First-principles data

According to r2SCAN+D4, InBiSb2O6 [Pc] has an average electron effective mass of 0.64 m₀. According to LDA, Ba₄Pt [Pm3̄m, cubic] has a ν_VRH of 0.344, a longitudinal sound velocity v_l (polycrystalline) of 2.777 km s⁻¹, a polycrystalline transverse sound velocity of 1.355 km s⁻¹ and an elastic Debye temperature θ_D of 127.8 K. According to r2SCAN+rVV10, WMoSe4 [Pmma] has a barrier height for layer gliding of 2.85 meV/Å² and a barrier height for layer gliding (at the higher-barrier gap where there are two) of 2.85 meV/Å². At the rev-vdW-DF2 level, CsSc(SeO₃)₂ [Pnma, orthorhombic] shows a volume of 17.1 Å3/atom. Measurements on it find a volume of 17.12 Å³/atom (298 K, diffraction). At the r2SCAN+rVV10 level, HgGeF₃ [P1̄, triclinic] shows a conduction-band effective mass at 5° from the c axis of 0.098 m₀, an effective mass m_n* for electrons 27° away from [111̄] of 1.4 m₀ and an electron effective mass at 15° from the normal to the ac plane of 4.0 m₀. At the HSE06 level, a Si_Hg center in cinnabar-type mercury selenide [P3₂21, trigonal] (site fraction 1/12) shows a theoretical largest gap near E_F of 0.462 eV and a theoretical electronic gap between occupied and empty levels of 0.462 eV. As measured, undoped HgSe (F-43m) has a band gap of 0.0 eV (zero-gap material). According to r2SCAN with spin–orbit coupling, MgRuTaO₆ [P4₂nm, tetragonal] has a magnetocrystalline anisotropy coefficient of -0.98 MJ/m³ and an E_MCA of -0.61 meV per magnetic atom. At the HSE06 level, La₄Au₂Zn₃Ag₃ [Fmm2, orthorhombic] shows a heat of formation of -0.50 eV atom⁻¹. At the r2SCAN level, B2 VRu [Pm-3m] shows a D(E) averaged from about 0.4 eV below to about 0.4 eV above E_F of 1.552 states/eV per atom. According to r2SCAN+rVV10 with HSE06 band edges, tetragonal NdOBr(001) on marcasite-type OsSb₂(010) (remark: 4f levels left out) has a band offset VBM(film) − VBM(substrate) of -2.29 eV and a band offset CBM(film) − CBM(substrate) of 2.32 eV. According to r2SCAN, Pt5Cu4Ge [P4/m] has a heat of formation of -0.25 eV atom⁻¹. At the HSE06 level, Sc₃ZnS [Cmcm, orthorhombic] shows a volume of 20.1 Å3/atom. According to r2SCAN+D3(BJ), BiInSb2S6 [Cm] (at 4 GPa) has a softest optical mode frequency at q = 0 (negative if unstable) of 57.98 cm^-1. According to r2SCAN, CaCu5-type GdFe₅ has an elastic modulus c11 of 179 GPa, an elastic modulus c12 of 68.7 GPa, an elastic modulus c13 of 84.5 GPa, an elastic modulus c33 of 229 GPa and an elastic modulus c44 of 72.8 GPa. At the r2SCAN level, Cr₃Ir₅ [I4/mmm, tetragonal] shows a density of states at the Fermi energy including spin-orbit interaction of 0.71 per eV per atom and a cohesive energy per atom with spin-orbit coupling (SOC) of 5.55 eV atom⁻¹. At the r2SCAN shifted to the HSE06 gap level, La(CN₂)F [Cmcm, orthorhombic] shows a n_∞ of 2.01, a high-frequency dielectric constant of 4.02, a real part of the complex refractive index at 589 nm of 2.05, a long-wavelength Δn of 0.423, a birefringence value (Δn) at λ = 589 nm of 0.470 and an Abbe number of 29. At the r2SCAN+rVV10 level, cubic cesium silver indium chloride shows an rms vibrational amplitude of cesium along a single axis at T = 0 K of 0.051 angstrom, an rms vibrational amplitude of silver along a single axis at T = 0 K of 0.048 angstrom, an rms vibrational amplitude of indium along a single axis at T = 0 K of 0.040 angstrom and an rms vibrational amplitude of chlorine along a single axis at T = 0 K of 0.067 angstrom. According to r2SCAN+U shifted to the HSE06 gap, MgMn2O4 [I41/amd] has a direct-transition absorption onset at α = 1 × 10⁴ cm⁻¹ of 3.23 eV, a theoretical absorption onset relative to the band gap of 0.09 eV, a direct-transition absorption onset at α = 10 × 10⁴ cm⁻¹ of 5.15 eV, a direct contribution to the absorption coefficient at 589 nm of 0.00 per μm and a photovoltaic efficiency limit of a 0.5 μm film from direct optical transitions of 2.5 %. According to r2SCAN, Zr2CoNi3Si4 [P-4m2] has an elastic modulus c11 of 293 GPa, an elastic modulus c12 of 95.2 GPa, an elastic modulus c13 of 162 GPa, an elastic modulus c33 of 250 GPa, an elastic modulus c44 of 103 GPa and an elastic modulus c66 of 93.9 GPa. At the r2SCAN level, IrCu₄Zn [Cmmm, orthorhombic] shows a ⟨ε_2^inter⟩ (800–2500 nm) of 34. At the r2SCAN+rVV10 level, hexagonal HfB₂(101̄1) deposited on cubic BeS(110) (remark: this method failed a lab check: work of separation) shows a work of separation of 1.19 J/m². According to r2SCAN, Y₂Ni₆B [R3̄m, rhombohedral] has a ⟨ε_2^inter⟩ (800–2500 nm) of 37. According to SCAN, Al3In2P4Sb [P1] has a theoretical bandgap energy of 1.77 eV. According to r2SCAN+rVV10, Cmcm ZrSi2(021) on R-3m CaCN2(01-12) (remark: this method failed a lab check: work of separation) has a work of separation of 0.68 J/m².